{"formula": "Y4As3P", "sg": "Pm-3m", "xc": "DFT (LDA)", "volume per atom [A^3/atom]": 22.7}
{"formula": "LiCu2", "sg": "P6/mmm", "xc": "PBE+D3(BJ)", "remark": "doubtful", "average electron speed at the Fermi level [10⁵ m/s]": 9.162}
{"formula": "high-pressure UO3", "lab value": "density 8.85 g/cm³ (η, X-ray)", "xc": "r2SCAN+rVV10", "D_calc [g/cm3]": 8.99, "formation energy ΔEcp relative to the most competing phases [meV atom⁻¹]": -85, "cohesive energy (E_coh) [eV/atom]": 6.88}
{"formula": "MoB2O6", "sg": "Pmn21", "xc": "hybrid DFT (HSE06)", "theoretical minimum direct energy gap [eV]": 4.36}
{"formula": "ZrBe4C3", "sg": "R-3m", "xc": "DFT-PBE", "theoretical band gap [eV]": 0.00}
{"formula": "Li3VS4", "sg": "I-42m", "xc": "DFT-PBE", "D_calc [g/cm3]": 1.99, "formation energy ΔEcp relative to the most competing phases [meV atom⁻¹]": 41, "cohesive energy (E_coh) [eV/atom]": 3.90}
{"formula": "RbInSe2", "sg": "R-3m", "xc": "DFT-PBEsol", "remark": "doubtful", "static εr": 14.5}
{"formula": "TiN", "case": "at 3 GPa", "lab value": "TiN (Fm-3m) at ambient pressure: volume 9.49 Å³/atom (diffraction)", "xc": "DFT (r2SCAN)", "volume per atom [A^3/atom]": 9.4}
{"formula": "stannite Cu2MnSnSe4", "lab value": "Cu2MnSnSe4 (kesterite, I-4): band gap 0.88 eV (direct)", "xc": "hybrid DFT (HSE06)", "theoretical minimum direct energy gap [eV]": 0.86}
{"formula": "HfTaC2", "sg": "P4/mmm", "xc": "MACE-MPA-0 (machine-learned potential)", "volume per atom [A^3/atom]": 11.8}
{"formula": "zinc-blende ZnS", "sg": "F-43m", "case": "+1.5% uniaxial strain along [001]", "lab value": "unstrained ZnS (zincblende, F-43m): hole mass 0.59 m_e (300 K)", "xc": "DFT-PBEsol", "harmonic average of the effective mass of holes over crystal directions [mₑ]": 0.372, "strain energy [meV atom⁻¹]": 0.738, "tension-positive uniaxial stress [GPa]": 0.901}
{"formula": "ScGa3O6", "sg": "R3", "xc": "an optimally tuned hybrid (PBE-based)", "tuned SR EXX fraction [%]": 25.6, "spread of the Wannier function used for tuning [Å²]": 1.04}
{"formula": "Na2CoSiO4", "sg": "I-4", "xc": "r2SCAN+U", "D_calc [g/cm3]": 3.30}
{"formula": "1T-HfS2", "sg": "P-3m1", "case": "nanosheet, 1 layer", "xc": "PET-OMat-S+D3(BJ) (machine-learned potential)", "energy of cleavage [J m⁻²]": 0.40}
{"formula": "SrBiAs", "sg": "P21/m", "xc": "DFT (r2SCAN)", "volume per atom [A^3/atom]": 30.8}
{"formula": "LaGdO3", "sg": "P3m1", "xc": "MACE-MPA-0 (machine-learned potential)", "lowest optical phonon frequency at Γ (imaginary shown as negative) [cm⁻¹]": 90.14}